Computed values

At the r2SCAN with HSE06 band edges level, a sulfur vacancy defect in monoclinic Ag2CdSiSe2S2 (C2) shows a 0–0 transition energy for hole capture starting from charge state -1 of 1.51 eV, a structural relaxation energy after a defect of charge -1 captures a hole of 0.36 eV, an average phonon energy ⟨ħω⟩ for hole trapping at a defect of charge -1 of 20 meV, a crossing-point barrier for nonradiative multiphonon hole capture by the center in charge state -1 of 0.91 eV, a vertical emission energy for radiative hole capture by the -1 state of 1.15 eV and a free-to-bound emission linewidth at 300 K (hole capture in charge state -1) of 0.33 eV.
At the r2SCAN level, monoclinic silica (SiO2) (C2/c) shows an electron effective mass m* of 0.62 m0. Experiment gives SiO2 (amorphous) an electron mass of 0.5 m_e (film, tunnelling effective mass, thermally grown thin oxide, Fowler-Nordheim tunnelling).
According to PBEsol, trigonal Mg5ZnS2Te4 (P3m1) has a mean atomic volume of 28.6 Å³ per atom.
According to r2SCAN, monoclinic Pd2Au (C2/c) has a shortest Pd–Pd distance of 2.77 Å and a shortest Pd–Au bond length of 2.79 Å.
According to r2SCAN, a neutral nitrogen vacancy defect in tetragonal Mn2TiN3 (P4/mmm) (N-rich regime) has an energy of formation of 0.68 eV.
At the r2SCAN+rVV10 level, triclinic WSb2Se5 (P1) shows a ρ of 6.36 g/cm³, an E_hull (compound itself excluded from the hull) of 43 meV atom⁻¹ and a cohesive energy of 3.80 eV/atom.
At the r2SCAN level, triclinic Gd4Hf3O12 (P-1) (at a temperature of 300 K) shows a frequency below which phonons contribute 50% of κL in 100 nm grains of 69 1/cm and a frequency below which phonons contribute 90% of κL in 100 nm grains of 173 1/cm.
At the r2SCAN level, trigonal Rb2Hg7 (P-3m1) shows a Rb 4p PDOS per atom integrated over occupied states of 6.0, an occupied Rb 4p band centre relative to EF of -12.66 eV, a Hg 5d PDOS per atom integrated over occupied states of 10 and an occupied Hg 5d band centre relative to EF of -7.41 eV.
At the HSE06 level, a neutral Sn-on-As antisite in Ba2GaSnAs (P-1) (30-atom cell) shows a calculated HOMO-LUMO energy gap ΔEHL of 0.099 eV, a M_tot per cell of 1 Bohr magnetons and a maximum spin magnetic moment on a single atom of 0.191 Bohr magnetons.
At the r2SCAN level, CaP2O6 (P21/c) shows a static dielectric constant κ of 6.7.
At the r2SCAN level, tetragonal Y5Ir3 (P4/ncc) shows an enthalpy of formation of -0.83 eV/atom.
According to HSE06, orthorhombic BaCr2O5 (Pmmn) has a net magnetic moment μ of 0.00 μB per atom.
According to r2SCAN+U, SrLa2Cu2O6 (I4/mmm) has an energy above hull (E_hull) of 9 meV atom⁻¹ and a ρ of 6.62 g/cm³.
At the HSE06 + spin-orbit coupling level, electrons as charge carriers in orthorhombic GaSnO(BO3) (Pnma) shows a peak relaxation-time-normalized power factor at 300 K of 33 ×10¹⁰ W/(m K² s), a peak relaxation-time-normalized power factor at 600 K of 53 ×10¹⁰ W/(m K² s) and a peak relaxation-time-normalized power factor at 900 K of 67 ×10¹⁰ W/(m K² s).
At the r2SCAN level, Cu2HgGeSTe2Se (Cm) shows a ρ of 6.358 g/cm³, an avg. NN distance rNN of 2.430 Å, a unit cell dimension a of 8.375 Å, a lattice parameter b of 8.432 Å, a lattice constant c of 7.030 Å and an interaxial angle β in the conventional cell of 126.2 degrees.
At the r2SCAN level, tetragonal Zr5Cu4Zn (P4/mmm) (remark: metallic, and in good metals electrons carry most of the heat) shows a Pugh's ratio B/G of 3.14, a longitudinal wave velocity of 4.83 km/s, a transverse elastic wave velocity vt of 2.28 km/s, an average elastic wave velocity vm of 2.57 km/s, a Debye temp. of 294 K and a glass limit of κ_lat of 0.77 W m-1 K-1.
At the r2SCAN+rVV10 level, C10H8Br4N2Pt (Pc) shows an electron mass 9° off the c-axis of 4.5 m0, an electron effective mass me* along the b direction of 7.8 m0 and an effective electron mass at 9° to the a* axis of 16 m0.
According to r2SCAN, NpAm(PO4)2 (P-1) has an enthalpy of formation of -3.06 eV/atom.
According to HISS, hexagonal LaCu2Ga3 (P6/mmm) has a frequency of the lowest Γ-point optical mode (negative values denote imaginary frequencies) of 90.41 1/cm.
According to PBEsol, L12-ordered CrPt3 (-1.5% (001) biaxial strain) has a frequency of the lowest Γ-point optical mode (negative values denote imaginary frequencies) of 120.6 1/cm.
According to r2SCAN+rVV10, trigonal BaCa2Se3 (P-3m1) has a one-dimensional rms displacement of Ba atoms at 298 K of 0.096 Å, a one-dimensional rms displacement of Ca atoms at 298 K of 0.098 Å and a one-dimensional rms displacement of Se atoms at 298 K of 0.095 Å.
At the PET-OMat-S (machine-learned potential) level, trigonal Nb2WTiC4 (P3m1) shows a frequency of the lowest Γ-point optical mode (negative values denote imaginary frequencies) of 68.44 1/cm.
According to r2SCAN and r2SCAN+U, tetragonal SrYCoO4 (I4mm) (remark: signs depend on the cell's orientation) has an electronic contribution to the electro-optic coefficient r13 of 1.62 pm/V, an electronic contribution to the electro-optic coefficient r51 of 1.80 pm/V and an electronic contribution to the electro-optic coefficient r33 of 0.68 pm/V.
At the PBEsol level, BaTiNb2O8 (P-3m1) (+3% uniaxial strain along [11-20], other dimensions held) shows a frequency of the lowest Γ-point optical mode (negative values denote imaginary frequencies) of -43.18 1/cm, a relative permittivity εr (electronic contribution, averaged over directions) of 4.173 and an isotropically averaged refractive index n(λ → ∞) of 2.043.
At the r2SCAN+rVV10 level, monoclinic KGa3I8 (C2/m) shows a mean atomic volume of 43.2 Å³ per atom.
According to r2SCAN+rVV10, hexagonal arsenic pentafluoride (AsF5) (P63/mmc) has a constant-volume specific heat (Cv, 298 K) of 0.669 kJ/(kg K).
At the r2SCAN+rVV10 level, I4/mmm Ba3In2O6(001)/C2/c Li3TaO4(001) shows a work of separation of 1.57 J m-2, a shortest nearest-neighbor distance across the interface of 1.89 Å and an interface dipole of -1.60 eV.
At the PBEsol level, monoclinic MgZnHg4Se4Te2 (Cm) (at 8 gigapascals) (remark: without LO-TO splitting) shows an ω_max(Γ) of 354 1/cm.
At the optB86b-vdW level, geikielite (MgTiO3) (R-3) shows an enthalpy of formation of -3.16 eV/atom. Measurements on it find a formation enthalpy of -1572 kJ/mol, or -3.258 eV/atom (powder, 298 K, quoted from thermochemical tables).
According to r2SCAN, cubic Ni7Pt (Fm-3m) has a color coordinate L* of 87, a CIE a* of -1, a b* of -1 and a CIELAB chroma C* of 1.
At the r2SCAN level, tetragonal YPd7Sb2 (I4/mmm) shows a N_4d(EF) of Y in states/(eV·Y atom) of 0.39, a N_4d(EF) of Pd in states/(eV·Pd atom) of 0.23, a N_5s(EF) of Sb in states/(eV·Sb atom) of 0.039 and a N_5p(EF) of Sb in states/(eV·Sb atom) of 0.58.
According to MACE-MPA-0+D3(BJ) (machine-learned potential), Y2H2ClI3 (P3m1) has an enthalpy of formation of -1.64 eV/atom.